Simulation summary

BeFeSi (I4mm)
functional: HSE06 hybrid DFT
calculated band gap: 1.53 eV

ordered Cs1.5Rb0.5NaAs (P3m1), on the lattice of Cs3RbNa2P2
functional: B3PW91
calculated band gap: 1.31 eV

C19H15NO2 (P-1)
functional: HSE06 hybrid DFT
calculated band gap: 2.70 eV

Ti3CS3 (P21/m)
functional: HSE06 hybrid DFT
calculated band gap: 0.00 eV

Cu2GeS3 (Imm2), +0.5% biaxial strain in the (001) plane
functional: DFT (PBEsol)
calculated band gap: 0.00 eV
observed: unstrained Cu2GeS3 (Cc): band gap 1.65 eV (powder, 295 K, quantum-efficiency edge)

L12-ordered Cu3Ag, on the lattice of PdCu3
functional: HSEsol
calculated band gap: 0.00 eV

Ga3Cu3Si5P8S4 (P1)
functional: HSE06 hybrid DFT
calculated band gap: 2.09 eV

ordered Ga0.5Al0.5As0.5Sb0.5 (Pmm2), at 4.5 GPa
functional: HSE06 hybrid DFT
calculated band gap: 0.96 eV

SbAs7Cl20 (P1)
functional: HSE06 hybrid DFT
calculated band gap: 2.24 eV

Na2PtI6 (R-3)
functional: DFT-LDA
calculated band gap: 0.89 eV

Bi3YO6 (Ia-3)
functional: HSE06 hybrid DFT
calculated band gap: 3.57 eV

Au2Cd3 (R-3m)
functional: r2SCAN meta-GGA
calculated band gap: 0.00 eV